Simulation summary

| formula | space group | case | method | net magnetic moment μ [μ_B/atom] | observed |
|---|---|---|---|---|---|
| Ga15SbS16 | P3m1 | - | HSE06+D3 | 0.00 | - |
| copper chromium selenide CuCr₂Se₄ | Fd3̄m, No. 227 | -0.75% uniaxial strain along [111] | DFT (PBEsol) | 0.74 | unstrained CuCr2Se4 (Fd-3m): saturation moment per atom 0.68 μB (5 K, magnetometry) |
| nickel scandium iodide NiSc₇I₁₂ | R3̄, No. 148 | - | r²SCAN+rVV10 | 0.00 | - |
| radium cobalt fluoride RaCoF₆ | P1̄, No. 2 | - | r²SCAN+U | 0.00 | - |